Simulation summary

lithium gallosilicate bromide sodalite (Li<sub>4</sub>Ga<sub>3</sub>Si<sub>3</sub>O<sub>12</sub>Br), temperature: 300 K | DFT-r2SCAN | κ<sub>L</sub>: 7.1 W/(m·K) | κ<sub>L</sub> (isotopically pure): 7.1 W/(m·K) | κ<sub>lat</sub> (grain size 100 nm): 3.5 W/(m·K) | phononic thermal diffusivity: 3.4 mm²/s | C<sub>V</sub>/V: 2.09 MJ/(m³ K) | anharmonic phonon linewidth as a percentage of phonon frequency (weighted by heat capacity): 1.6
La<sub>2</sub>Rh<sub>3</sub>Ge (R-3m, no. 166) | vdW-DF3-opt2 | computed VBM–CBM gap: 0.00 eV
RbAuTe (Pmma, no. 51) | r2SCAN+rVV10 | elastic constant C<sub>44</sub>: 5.6 GPa | elastic constant C<sub>55</sub>: 18.6 GPa | elastic constant C<sub>66</sub>: 10.4 GPa
tetragonal ZrAl<sub>3</sub>(001)/fluorite CaF<sub>2</sub>(111) junction | r2SCAN+rVV10 | smallest cross-interface atomic separation: 2.21 Å | interface dipole: 1.61 eV
YAuZn2Ge (I4mm) | vdW-DF-C09 | DOS within ~0.2 eV of E<sub>F</sub>: 0.290 states/eV per atom
Ti<sub>5</sub>Si (Cmmm, no. 65) | DFT-HSE06 | computed VBM–CBM gap: 0.00 eV
BaSn2 (P-3m1), 119Sn Mössbauer spectrum | DFT-r2SCAN | Sn Mössbauer isomer shift with respect to CaSnO<sub>3</sub> or SnO<sub>2</sub>: 2.17 mm/s | ΔE<sub>Q</sub>(Sn): 0.73 mm/s | electric field gradient V<sub>zz</sub> at Sn: -8.79 ×10²¹ V/m² | quadrupole asymmetry parameter for tin: 0.00
AgBO2 (I-42d) | r2SCAN+rVV10 | lowest zone-center optical phonon frequency (negative if imaginary): 108.8 cm-1 | orientation-averaged phonon thermal conductivity at 300 K: 9.227 W/(m·K) | κ<sub>L</sub> (⊥ c, 300 K): 9.428 W/(m·K) | lattice thermal conductivity κ<sub>L</sub> along c at 300 K: 8.823 W/(m·K) | average lattice thermal conductivity of the isotopically pure crystal at 300 K: 9.335 W/(m·K)
orthorhombic CsAgCl<sub>2</sub>, F<sub>Cl</sub>, Wyckoff 4c, x = 0, y = 0.72, z = 0.25 | r2SCAN+rVV10 with HSE06 band edges | unpaired electron number in the q = +1 state: 1 | unpaired electron number in the q = 0 state: 0.00 | unpaired electron number in the q = -2 state: 0.00
ZnSnAsP (Cc, no. 9) | DFT-r2SCAN | elastic constant C<sub>44</sub>: 51.8 GPa | elastic constant C<sub>55</sub>: 51.9 GPa | elastic constant C<sub>66</sub>: 26.1 GPa | elastic constant C<sub>15</sub>: 0.1 GPa | elastic constant C<sub>25</sub>: 0.2 GPa | elastic constant C<sub>35</sub>: 0.2 GPa
HfGe<sub>2</sub>F<sub>8</sub> (C2/m, no. 12) | r2SCAN+rVV10 (remark: elastically unstable) | elastic constant C<sub>44</sub>: 1.2 GPa | elastic constant C<sub>55</sub>: 12.6 GPa | elastic constant C<sub>66</sub>: 2.3 GPa | elastic constant C<sub>15</sub>: 0.8 GPa | elastic constant C<sub>25</sub>: 5.4 GPa | elastic constant C<sub>35</sub>: 1.0 GPa
Rb<sub>2</sub>WClF<sub>6</sub> (P1, no. 1) | r2SCAN+U | electric field gradient V<sub>zz</sub> at W: -26.2 ×10²¹ V/m² | quadrupole asymmetry parameter for tungsten: 0.54 | electric field gradient V<sub>zz</sub> at Cl: -1.02 ×10²¹ V/m² | quadrupole asymmetry parameter for chlorine: 0.66 | magnitude of the Cl quadrupole coupling constant: 2.01 MHz | highest NQR transition frequency for Cl: 1.08 MHz
BaTe<sub>2</sub>O<sub>7</sub> (P2/c, no. 13) | DFT-r2SCAN | total magnetic moment per atom: 0.00 μ_B/atom
CsSrH<sub>2</sub>F (P4/mmm, no. 123) | DFT-r2SCAN | electric field gradient V<sub>zz</sub> at F: -0.68 ×10²¹ V/m² | quadrupole asymmetry parameter for fluorine: 0.00
LaLuTa<sub>2</sub>O<sub>8</sub> (C2, no. 5) | PBE0-1/3 | computed minimum direct band gap: 7.471 eV
Cs2TeI6 (Fm-3m), Ba on Cs's site | r2SCAN+rVV10 with HSE06 band edges (remark: further charges may be stable) | unpaired electron number in the q = +1 state: 0.00 | unpaired electron number in the q = 0 state: 1
Rb₂ThF₆ (P-62m, No. 189), Ba-on-Rb substitution, in the growth regime where the defect forms most readily | r2SCAN with HSE06 band edges (remark: further charges may be stable) | formation energy (E<sub>F</sub> = E<sub>g</sub>/2): -2.69 eV
AgMnO3 (P-1) | r2SCAN+U | elastic constant C<sub>11</sub>: 255 GPa | elastic constant C<sub>12</sub>: 117 GPa | elastic constant C<sub>13</sub>: 112 GPa | elastic constant C<sub>22</sub>: 244 GPa | elastic constant C<sub>23</sub>: 96.8 GPa | elastic constant C<sub>33</sub>: 223 GPa
InAl<sub>3</sub>P<sub>2</sub>As<sub>2</sub>(010) (Cm, no. 8), t<sub>film</sub> = 8.0 Å | DFT-HSE06 | computed VBM–CBM gap: 1.98 eV
YbAlO3 (Pnma) | DFT-r2SCAN | μ<sub>0M</sub>: 0.23 T [measured: saturation moment per atom 0.76 μB (2 K, angle-dependent magnetisation at 5 T)]
MnFeAl<sub>4</sub> (P4/mmm, no. 123) | DFT-r2SCAN | largest atomic magnetic moment: 2.89 μB | μ<sub>0M</sub>: 0.00 T | modulus of the electron spin polarization P(E<sub>F</sub>): 0.00 % | energy of the lowest non-ferromagnetic order relative to the ferromagnetic state: -14 meV per magnetic atom
orthorhombic strontium hafnate (Pnma, no. 62), Li<sub>Sr</sub> | r2SCAN with HSE06 band edges | emission bandwidth at 300 K for electron capture by a center of charge 0: 0.65 eV
Ti<sub>8</sub>ZnCd (Cmmm, no. 65) | DFT-r2SCAN | volume per atom: 17.2 Å³ per atom
La<sub>x</sub>Bi<sub>1−x</sub>ScO<sub>3</sub> (x = 0.5)/KTa<sub>x</sub>Nb<sub>1−x</sub>O<sub>3</sub> (x = 0.75) heterojunction, coherently strained to (001)-oriented La<sub>0.5</sub>Bi<sub>0.5</sub>ScO<sub>3</sub> | a dielectric-dependent hybrid+SOC | valence-band edge of La<sub>0.5</sub>Bi<sub>0.5</sub>ScO<sub>3</sub> above that of KTa<sub>0.75</sub>Nb<sub>0.25</sub>O<sub>3</sub>: 0.696 eV | computed band gap of La<sub>0.5</sub>Bi<sub>0.5</sub>ScO<sub>3</sub>: 3.841 eV | computed band gap of KTa<sub>0.75</sub>Nb<sub>0.25</sub>O<sub>3</sub>: 3.347 eV